We ran r²SCAN+U on mullite-type Bi2Fe4O9 (gap: own, wavelength: 700, thickness: 200) and found that its calculated height of the onset of absorption above the band gap is 0.14 eV, its calculated Kane energy of the transition across the least direct gap is 0.02 eV, its refractive index at 700 nm is 2.42 and its birefringence at 700 nm is 0.068. When amorphous Si76Al13B11 oxynitride with 44% N is calculated with r²SCAN with HSE06's shift (remark: a learned potential made the glass), the calculated Tauc gap is 5.288 eV and the refractive index at 633 nm is 1.727. We ran r²SCAN+rVV10 on Cs2NbNiS4 in Fddd and found that its field gradient Vzz (S) is 4.24 ×10²¹ V/m², its field gradient's asymmetry (S) is 0.03, its quadrupole coupling size (S) is 7.11 MHz and its highest NQR line (S) is 3.55 MHz. We ran r²SCAN with spin–orbit coupling on hole-type charge carriers in Y3In3ZrSe8 in R-3m (remark: The undoped crystal's own electrons and holes change the coefficient by 10 μV/K or more up to 10¹⁸ per cm³ at 300 K, up to 10¹⁹ at 600 K and up to 10¹⁹ at 900 K, and the second set's often at heavier doping and lower temperature too. Those values hang on the gap, and on giving electrons and holes the same relaxation time. r2SCAN usually makes a gap too narrow. HSE06 gives these bands a gap of 0.48 eV) and found that its highest power factor over relaxation time (300 K) is 2.4 ×10¹⁰ W/(m K² s), its highest power factor over relaxation time (600 K) is 6.3 ×10¹⁰ W/(m K² s) and its highest power factor over relaxation time (900 K) is 11 ×10¹⁰ W/(m K² s). When RbTlSnTe2 in C2/m is calculated with r²SCAN+rVV10, the field gradient Vzz (Rb) is -3.15 ×10²¹ V/m², the field gradient's asymmetry (Rb) is 0.36, the quadrupole coupling size (Rb) is 10.2 MHz, the highest NQR line (Rb) is 5.19 MHz, the field gradient Vzz (Tl) is 7.59 ×10²¹ V/m² and the field gradient's asymmetry (Tl) is 0.23. We ran r²SCAN+rVV10 shifted to the HSE06 gap on ruthenium tetracarbonyl in Ibam and found that its refractive index at long wavelengths is 2.07, its electronic permittivity is 4.29, its refractive index at 589 nm is 2.21, its birefringence at long wavelengths is 0.077, its birefringence at 589 nm is 0.067 and its Abbe number is 9.1. We ran r²SCAN+rVV10 on C16H24AgKN4O12 in I4/m and found that its distance to the next valence band is 0.10 eV. We ran an estimate of Ce³⁺'s light (PBEsol ΔSCF and a learned potential's force constants) on Ca2Lu2Si2O9 in P2_1/c and found that its estimated Stokes shift of Ce³⁺ is 0.21 eV and its estimated width of each of Ce³⁺'s two emission bands at 300 K is 191 meV. We ran DFT (r2SCAN) on Ag4TeSe5 in I4/m and found that its colour CIELAB (L*) is 81, its colour CIELAB (a*) is -2, its colour CIELAB (b*) is 6 and its colour CIELAB (C*) is 6. We ran GAM on a fluorine substitutional on nitrogen (next to 6 Zr) in ordered Hf0.25Zr0.75N in P4/mmm (1 out of 16) (remark: doubtful: it includes the strain energy of another functional's geometry) and found that its substitution energy is -0.4 eV. When V2IrPt8 in C2/m is calculated with DFT (r2SCAN), the mean Bader basin volume (V) is 9.0 Å³, the mean Bader basin volume (Ir) is 15.3 Å³ and the mean Bader basin volume (Pt) is 16.2 Å³. We ran vdW-DF3-opt1 on C5H5BrNO4Re in P-1 (under an applied pressure of 2 GPa) and found that its volume is 11 Å³/atom. Measurements on C5H5BrNO4Re (P-1) at ambient pressure find a volume of 12.58 Å³/atom (293 K, diffraction). When Cd2OTe in I-42d is calculated with DFT (r2SCAN), the density is 6.43 g/cm³, the energy above competing phases is 125 meV/atom and the cohesive energy is 2.60 eV/atom. When Pd3TiSe4 in P-43m is calculated with r²SCAN+rVV10, the absorption of a small sphere in water (400 to 700 nm) is 23 μm²/μm³ and the absorption of a small sphere in water (700 to 1350 nm) is 10 μm²/μm³. We ran DFT (r2SCAN) on a (011) slab of Ba4Mn2TaSbO11F in Cmc2_1 (remark: may be polar) and found that its surface energy is 1.0 J/m2. When a (100) slab of TiW2Mn in P4/nmm (8.6 Å thin film) is calculated with v2-sregTM (remark: doubtful), the density of states within about 0.2 eV of the Fermi level is 0.896 states/eV per atom. We ran DFT (r2SCAN) on a sheet of AmOBr and found that its lowest optical phonon at the zone centre (negative if imaginary) is 63.53 cm⁻¹. We ran DFT (r2SCAN) on BaAu4Sn in C2/m and found that its states at the Fermi level is 0.39 per eV per atom. We ran r²SCAN and r²SCAN+rVV10 on Bi2Se2S in R3m (remark: signs depend on the cell's orientation) and found that its Pockels coefficient (r33) is -3.97 pm/V, its Pockels coefficient (r51) is -2.00 pm/V, its Pockels coefficient (r13) is -0.65 pm/V and its Pockels coefficient (r22) is -0.20 pm/V. We ran DFT (r2SCAN) on Pt3In2Sn2 in C2/m and found that its states at the Fermi level per eV per atom of its element (Pt 5d) is 0.20, its states at the Fermi level per eV per atom of its element (In 5s) is 0.086, its states at the Fermi level per eV per atom of its element (In 5p) is 0.33, its states at the Fermi level per eV per atom of its element (Sn 5s) is 0.047 and its states at the Fermi level per eV per atom of its element (Sn 5p) is 0.32. We ran PBEsol+DMFT at 600 K on Ruddlesden-Popper Ba2RuO4 and found that its magnetic ions' share of the states at the poorer edge of the gap by DMFT, taken as 0 if there is no gap or a wide band sets it is 0.00 %. We ran r²SCAN+rVV10 on AlTi4Te8 in F-43m and found that its field gradient Vzz (Al) is -0.58 ×10²¹ V/m², its field gradient's asymmetry (Al) is 0.00, its quadrupole coupling size (Al) is 2.07 MHz, its highest NQR line (Al) is 0.621 MHz, its field gradient Vzz (Ti) is -2.68 ×10²¹ V/m² and its field gradient's asymmetry (Ti) is 0.71. We ran DFT (r2SCAN) on YIrGa4Al in P4/mmm and found that its colour CIELAB (L*) is 79, its colour CIELAB (a*) is -3, its colour CIELAB (b*) is 8 and its colour CIELAB (C*) is 8. When Al0.5Ga0.5As0.625P0.375/In0.375Al0.625P on GaAs(001) is calculated with HSE06 with spin–orbit coupling, the electron barrier from the first layer into the second is -0.157 eV, the hole barrier from the first layer into the second is 0.420 eV, the calculated first layer's gap is 1.879 eV and the calculated second layer's gap is 2.141 eV.